Computed values

Within PBEsol+DMFT, InPtCoMg [P4/mmm] ((1+1) SL) is found to have a Sommerfeld coefficient of 5.208 mJ/(mol K²).

Within PBEsol+DMFT, Bi2NiSr3O9 [P-3m1] is found to have a Sommerfeld coefficient of 3.10 mJ/(mol K²).

Within PBEsol+DMFT, Pb2Co4Y2La [C2/m] (in the LaY2Co4Ga2 lattice) is found to have a Sommerfeld coefficient of 32.427 mJ/(mol K²).

Fe(C4H4N8)(SCN)2·2H2O [P-1] was studied in r2SCAN+rVV10, where its phonon entropy S_ph(50 K) equals 32 J/(mol K), its phonon entropy S_ph(100 K) equals 99 J/(mol K), its phonon entropy S_ph(200 K) equals 229 J/(mol K), its phonon entropy S_ph(298 K) equals 345 J/(mol K), its phonon entropy S_ph(600 K) equals 641 J/(mol K) and its phonon entropy S_ph(1000 K) equals 922 J/(mol K).

Within r2SCAN+rVV10, PtSr2Ba [Cmcm] is found to have an energy above the convex hull of 35 meV/atom, an E_coh per atom of 3.56 eV/atom, a DOS at E_F of 0.52 per eV per atom, a bare Sommerfeld coefficient of 4.92 mJ/(mol K²), a crystal density of 5.34 g/cc and a formation energy E_f calculated with spin–orbit coupling (SOC) of -0.472 eV/atom.

Within r2SCAN+rVV10, BiSc4Sb3 [I4/mmm] is found to have an energy above the convex hull of 5 meV/atom, an E_coh per atom of 4.53 eV/atom, a DOS at E_F of 0.15 per eV per atom, a bare Sommerfeld coefficient of 2.88 mJ/(mol K²), a crystal density of 6.13 g/cc and a formation energy E_f calculated with spin–orbit coupling (SOC) of -1.058 eV/atom.

Within r2SCAN+rVV10, glassy Ti0.62Ba0.19Si0.12Bi0.07O1.775 (remark: a learned potential made the glass) is found to have a phonon entropy S_ph (T = 300 K) of 2.37 k_B per atom and a zero-point energy of 72.7 meV/atom.

Within DFT (r2SCAN), Ga17PtCr4 [F-43m] is found to have an energy above the convex hull of 39 meV/atom, an E_coh per atom of 3.22 eV/atom, a DOS at E_F of 0.37 per eV per atom, a bare Sommerfeld coefficient of 19.1 mJ/(mol K²), a crystal density of 7.28 g/cc and a formation energy E_f calculated with spin–orbit coupling (SOC) of -0.137 eV/atom.

Experimentally, Ti3O5 (C2/m) has a standard entropy of 129.3 J/(mol K) (298.15 K, evaluated compilation). Ti3O5 [C2/m] was studied in r2SCAN+U, where its phonon entropy S_ph(50 K) equals 4.8 J/(mol K), its phonon entropy S_ph(100 K) equals 24.8 J/(mol K), its phonon entropy S_ph(200 K) equals 82.4 J/(mol K), its phonon entropy S_ph(298 K) equals 135.2 J/(mol K), its phonon entropy S_ph(600 K) equals 254.4 J/(mol K) and its phonon entropy S_ph(1000 K) equals 351.2 J/(mol K).

Within DFT (r2SCAN), Al5ZnCo4 [P4/mmm] is found to have an energy above the convex hull of 37 meV/atom, an E_coh per atom of 4.25 eV/atom, a DOS at E_F of 0.23 per eV per atom, a bare Sommerfeld coefficient of 5.4 mJ/(mol K²) and a crystal density of 6.01 g/cc.

PdNiGa2V12 [Fm-3] was studied in PBEsol+DMFT, where its Sommerfeld coefficient equals 119.30 mJ/(mol K²).

YbSe4Br6 [P-1] was studied in r2SCAN+rVV10, where its energy above the convex hull equals 47 meV/atom, its E_coh per atom equals 2.68 eV/atom, its DOS at E_F equals 0.49 per eV per atom, its bare Sommerfeld coefficient equals 12.5 mJ/(mol K²), its crystal density equals 4.96 g/cc and its formation energy E_f calculated with spin–orbit coupling (SOC) equals -0.690 eV/atom.

Within PBEsol+DMFT, Al2Co [Fm-3m] is found to have a Sommerfeld coefficient of 5.622 mJ/(mol K²).

Within DFT (r2SCAN), double perovskite TaScBa2O6 is found to have a lowest zone-centre optic mode frequency (negative when imaginary) of 105.6 cm-1, a mean linear expansion coefficient α at room temperature of 7.370 10⁻⁶/K, a Grüneisen parameter at room temperature of 1.495, a heat capacity C_p at room temperature of 206.0 J/(mol K) and an absolute entropy at 298.15 K of 233.0 J/(mol K).

Pd4NiCo [Cmmm] was studied in DFT (r2SCAN), where its energy above the convex hull equals 3 meV/atom, its E_coh per atom equals 4.32 eV/atom, its DOS at E_F equals 0.80 per eV per atom, its bare Sommerfeld coefficient equals 11.34 mJ/(mol K²) and its crystal density equals 10.93 g/cc.

NbTi2Ge6 (001) [C222] (6.7 Å thin film) was studied in PBEsol+DMFT, where its Sommerfeld coefficient equals 21.474 mJ/(mol K²).

Within r2SCAN+rVV10, AlCu2Ba2 [R-3m] is found to have an energy above the convex hull of 2 meV/atom, an E_coh per atom of 3.46 eV/atom, a DOS at E_F of 0.53 per eV per atom, a bare Sommerfeld coefficient of 6.25 mJ/(mol K²) and a crystal density of 4.67 g/cc.

Experiment gives SiC (phase not stated) at ambient pressure a standard entropy of 16.61 J/(mol K) (298.15 K). 4H-SiC (external pressure of 7.5 GPa) was studied in DFT (r2SCAN), where its absolute entropy at 298.15 K equals 15.700 J/(mol K).

Within PBEsol+DMFT, ZnPdLa2As2O2 [P-4m2] (under uniaxial strain of +0.8% in the [100] direction) is found to have a Sommerfeld coefficient of 10.000 mJ/(mol K²).

Within DFT (r2SCAN), CrCuSr2O3S [P4/nmm] is found to have a phonon entropy S_ph(50 K) of 17.6 J/(mol K), a phonon entropy S_ph(100 K) of 62.4 J/(mol K), a phonon entropy S_ph(200 K) of 146.4 J/(mol K), a phonon entropy S_ph(298 K) of 210.4 J/(mol K), a phonon entropy S_ph(600 K) of 337.6 J/(mol K) and a phonon entropy S_ph(1000 K) of 436.8 J/(mol K).

Within DFT (r2SCAN), Ga2Pd4MgLa [R-3m] is found to have an energy above the convex hull of 51 meV/atom, an E_coh per atom of 4.23 eV/atom, a DOS at E_F of 0.44 per eV per atom, a bare Sommerfeld coefficient of 8.24 mJ/(mol K²) and a crystal density of 8.47 g/cc.

Measurements on MgTe (phase not stated) find a standard entropy of 74.5 J/(mol K) (298 K). B1 MgTe was studied in DFT (r2SCAN), where its mean linear expansion coefficient α at room temperature equals 19.48 10⁻⁶/K, its Grüneisen parameter at room temperature equals 1.948, its heat capacity C_p at room temperature equals 49.68 J/(mol K) and its absolute entropy at 298.15 K equals 78.90 J/(mol K).

Zn2Ag5Cu [Amm2] was studied in DFT (r2SCAN), where its energy above the convex hull equals 65 meV/atom, its E_coh per atom equals 2.63 eV/atom, its DOS at E_F equals 0.24 per eV per atom, its bare Sommerfeld coefficient equals 4.48 mJ/(mol K²) and its crystal density equals 9.69 g/cc.

Within PBEsol+DMFT, Al3Ru4W [P4/mmm] is found to have a Sommerfeld coefficient of 5.728 mJ/(mol K²).